First-principles data

HSE06 gives InTaSe4 (C2/m, #12) a calculated energy band gap of 0.19 eV.
HSE06 gives Tl2YBiSe4 (P2/m, #10) a calculated energy band gap of 0.92 eV.
HSE06 predicts that NaCrGeSe3 (P2_1/m, #11) has a calculated energy band gap of 1.25 eV.
GW (G0W0 from r2SCAN) predicts that SrRh2(P2O7)2 (P-1, #2) has a calculated energy band gap of 4.01 eV.
HSE06 predicts that K5UBr8 (I-4) has a calculated energy band gap of 3.51 eV.
HSE06 predicts that SrNbO2N (Ima2) has a calculated energy band gap of 2.62 eV. Measurements on SrNbO2N (alloy, I4/mcm) find a band gap of 1.9 eV (optical absorption edge).
r2SCAN gives IrPTe (P2_1/c, #14) a calculated energy band gap of 0.88 eV.
HSE06 predicts that wurtzite BeSe (P63mc) has a calculated energy band gap of 4.12 eV. Measurements on BeSe (F-43m) find a band gap of 4.0 eV.
r2SCAN+rVV10 gives Pb3Sn (P6_3/m, #176) a calculated energy band gap of 0.00 eV.
GW (G0W0 from r2SCAN) predicts that Sr2NdSbO6 (P21/c) (remark: 4f levels left out) has a calculated energy band gap of 6.21 eV.
r2SCAN gives ZrTi5 (Cmmm) a calculated energy band gap of 0.00 eV.
HSE06+D3(BJ) predicts that InGa3Tl4Se8 (P3m1, #156) (biaxial ε∥ = +1%, (0001) plane) has a calculated energy band gap of 0.32 eV.
r2SCAN predicts that K4MgP14 (P-1, #2) has a calculated energy band gap of 2.34 eV.
HSE06 predicts that trichromium tetroxide (I4_1/amd, #141) has a calculated energy band gap of 2.75 eV.
HSE06 gives C4H12Cl4S2Sn (P21/c) a calculated energy band gap of 3.83 eV.
HSE06 predicts that Cs2MnPdBr6 (Fm-3m, #225) has a calculated energy band gap of 1.03 eV.
r2SCAN+rVV10 gives C7H6Cl4N2O2 (Cc) a calculated energy band gap of 2.96 eV.
r2SCAN gives Ca4Ga5As (Cm, #8) a calculated energy band gap of 0.00 eV.
HSE06 gives Li4Sr4Bi3Sb (I4mm, #107) (uniaxial strain ∥ [100]: +1.5%) a calculated energy band gap of 1.20 eV.
r2SCAN predicts that SrAgBr6 (P-1, #2) has a calculated energy band gap of 0.00 eV.
rMS-RPBEl gives a sheet of Ni3GaTe2 a calculated energy band gap of 0.00 eV.
r2SCAN+rVV10 predicts that RbCu2Br2Cl (Cmcm, #63) has a calculated energy band gap of 2.11 eV.
WC predicts that Hf2PdIn (P4/mmm, #123) has a calculated energy band gap of 0.00 eV.
DD-RSH-CAM+SOC gives Ca4N2ClI (R-3m, #166) (+2.4% equibiaxial strain in (11-20), other strain components zero) a calculated energy band gap of 3.51 eV.